First-principles data

Calculations on Fm-3m MgS(100) on R-3m NaLuS2(10-14) with r2SCAN+rVV10 with HSE06 band edges yield an Ev(film) - Ev(substrate) of -0.26 eV and an Ec(film) - Ec(substrate) of 0.33 eV.
Calculations on rhombohedral Mg2GaAl3O8 [R3m] ((10-10) plane strained biaxially by +2.4%) with DFT-r2SCAN yield an atomic volume of 9.9 Å³ per atom.
Calculations on tetragonal HfNbNi14 [P4/mmm] with r2SCAN + spin-orbit coupling yield a Hf orbital magnetic moment (spin quantization axis along b) of -0.003 Bohr magnetons and an orbital moment per Hf atom (M ∥ c) of -0.003 Bohr magnetons.
Calculations on monoclinic K2PdCd2Cl8 [C2/m] with DFT-PBEsol (remark: doubtful) yield a hole conductivity effective mass (directional harmonic mean) of 2.547 m0.
Calculations on a missing lithium atom in tetragonal lithium metaborate with DFT-HSE06 yield a (-/0) defect level above the top of the valence band of 0.98 eV and a (-/0) defect level below the bottom of the conduction band of 8.23 eV.
With r2SCAN+rVV10 with HSE06 band edges, we obtain for the rock-salt TbN(100)/orthorhombic GeS(001) heterojunction (remark: 4f levels left out) an Ev(film) - Ev(substrate) of -0.667 eV and an Ec(film) - Ec(substrate) of -1.63 eV.
With r2SCAN+U, we obtain for SrCu3Hf4O12 [Im-3] a largest local spin moment inside an integration sphere of 0.70 Bohr magnetons.
Calculations on monoclinic Cs2Li2GeCl6 [C2/m] with r2SCAN+rVV10 yield a principal EFG component Vzz at the Cs site of 1.12 ×10²¹ V/m², an asymmetry parameter η of the Cs EFG tensor of 0.82, a Cs quadrupolar coupling constant CQ (absolute value) of 0.093 MHz, a highest zero-field quadrupole resonance frequency of the Cs nuclei of 0.019 MHz, a principal EFG component Vzz at the Li site of 0.27 ×10²¹ V/m² and an asymmetry parameter η of the Li EFG tensor of 0.01.
With r2SCAN+rVV10, we obtain for amorphous Zn31Mg30In29Ga10 oxide (remark: a learned potential made the glass) a high-frequency dielectric constant of 3.92 and an εs of 13.0.
Calculations on N on O's site next to Zr on Sc's site in cubic Sc2O3 [Ia-3] with DFT-r2SCAN yield a (2+/3+) defect level above the top of the valence band of 0.65 eV, a (+/2+) defect level above the top of the valence band of 0.65 eV, a (0/+) defect level above the top of the valence band of 0.94 eV and a (2-/0) defect level above the top of the valence band of 4.64 eV.
Calculations on tetragonal Ti5PtSb2 [I4/mcm] with DFT-r2SCAN yield a Pt local moment of 0.08 Bohr magnetons.
With DFT-r2SCAN, we obtain for monoclinic titanium pyrophosphate [P21] a principal EFG component Vzz at the Ti site of -0.79 ×10²¹ V/m², an asymmetry parameter η of the Ti EFG tensor of 0.30, a Ti quadrupolar coupling constant CQ (absolute value) of 4.73 MHz and a highest zero-field quadrupole resonance frequency of the Ti nuclei of 1.00 MHz.
Calculations on orthorhombic KBe2AsH2 [Cmcm] with DFT-r2SCAN yield a conduction-band density-of-states effective mass of 0.77 m0, a CB effective density of states at 300 K of 1.7e+19 cm^-3, a splitting between the lowest and second-lowest conduction bands of 0.59 eV, an effective hole mass of 0.94 m0, a valence band DOS mass of 1.1 m0 and a NV (300 K) of 2.8e+19 cm^-3.
Calculations on trigonal KPt3In5Ga [P-3m1] with r2SCAN+rVV10 yield a theoretical Eg of 0.00 eV.
Calculations on orthorhombic BaHgS2 [Pmc21] with at 0 K, r2SCAN yield a largest clamped electro-optic coefficient of 5.50 pm/V, a maximum ratio of clamped n³r to the dielectric constant in the field direction of 5.12 pm/V and a clamped n³r along the optimal direction of 80.2 pm/V.
Calculations on monoclinic Nb2Mn4Ga3C3 [C2/m] with DFT-r2SCAN yield an atomic volume of 12.1 Å³ per atom.
Calculations on Ir substituting for Pt in Zr2PtSi2 [P4/mbm] (1 in 6) with DFT-HSE06 yield a ΔE_sub of -0.16 eV.
With DFT-r2SCAN, we obtain for HfVAl2 [P4/mmm] a largest local spin moment inside an integration sphere of 1.48 Bohr magnetons.
Calculations on monoclinic In2Sn5Bi2 [C2/m] with r2SCAN+rVV10 yield a 5s orbital population per In atom (occupied states) of 1.4, an EF-referenced center of mass of the occupied In 5s partial DOS of -4.64 eV, a 5p orbital population per In atom (occupied states) of 1.7, an EF-referenced center of mass of the occupied In 5p partial DOS of -4.19 eV, a 5s orbital population per Sn atom (occupied states) of 1.7 and an EF-referenced center of mass of the occupied Sn 5s partial DOS of -6.54 eV.
With r2SCAN+rVV10, we obtain for orthorhombic ordered Mg0.5Cd0.5Te [Pmn21] (300 K) a grain-interior phonon thermal conductivity parallel to a at 100 nm grain size of 2.6 W/(m K), a phonon thermal conductivity in the b direction inside one 100 nm grain of 1.9 W/(m K) and a lattice thermal conductivity κL of an individual 100 nm crystallite along the c axis of 2.1 W/(m K).
Calculations on tetragonal Ba3LaZr2Ti2N8 [P4mm] with r2SCAN+rVV10 yield a ρ of 5.99 g cm⁻³, a signed distance to the hull of all other phases (positive above) of 71 meV/atom, an E_coh of 6.03 eV atom⁻¹ and a D(EF) of 0.24 per eV per atom.
Calculations on rhombohedral Ba3Sc4O9 [R-3m] with DFT-r2SCAN yield a CBM effective mass of 1.81 m0.
With r2SCAN+U, we obtain for AgCuCr2O4 [P-6m2] an electron eff. mass (ab plane) of 2.5 m0 and an electron effective mass along c of 4.9 m0.
Calculations on trigonal SrZn2N2 [P-3m1] with DFT-HSE06 yield a net spin moment of 0.00 μB/atom.
Calculations on Mo2FeB2 [Immm] with DFT-r2SCAN yield a log-log slope of magnetic moment versus volume of 2.93 and a bulk modulus −V(∂P/∂V) of 284 GPa.
With DFT-r2SCAN, we obtain for KAlP2S7 [C2] a Bader partial charge averaged over K sites of 0.88 e, a Bader partial charge averaged over Al sites of 2.36 e, a Bader partial charge averaged over P sites of 1.60 e and a Bader partial charge averaged over S sites of -0.92 e.
Calculations on monoclinic AgGe2As3 [Cc] with r2SCAN+rVV10 yield a G-modulus of 28 GPa and a tensile modulus of 75 GPa.
With DFT-r2SCAN, we obtain for CuNb2O6 [C2] (at 300 K) a median phonon MFP for thermal transport of 7.4 nm, a median vg of heat-carrying phonons of 2.9 km/s and a median lifetime of the phonons responsible for heat conduction of 2.5 ps.
Calculations on Nb3V2Cr [Cmmm] with DFT-PBEsol yield a frequency of the lowest Γ-point optical mode (negative values denote imaginary frequencies) of 119.5 cm⁻¹.
Calculations on Ta2Te2Se [C2/m] with r2SCAN+rVV10 yield an absorption cross section per unit volume of a small sphere in water from 400 to 700 nm of 10 μm²/μm³ and an absorption cross section per unit volume of a small sphere in water from 700 to 1350 nm of 5.3 μm²/μm³.
With PET-OMAD-S (machine-learned potential), we obtain for AuAg2Sn2Sb [R-3m] an elastic stiffness constant C11 of 102.0 GPa, an elastic stiffness constant C12 of 65.50 GPa, an elastic stiffness constant C13 of 31.23 GPa, an elastic stiffness constant C33 of 184.5 GPa and an elastic stiffness constant C44 of -4.31 GPa.
Calculations on monoclinic Na2C3O2 [C2/c] with DFT-r2SCAN yield an atomic volume of 13.3 Å³ per atom. Experimentally, Na2C3O2 (C2/c) has a volume of 13.64 Å³/atom (293 K, diffraction).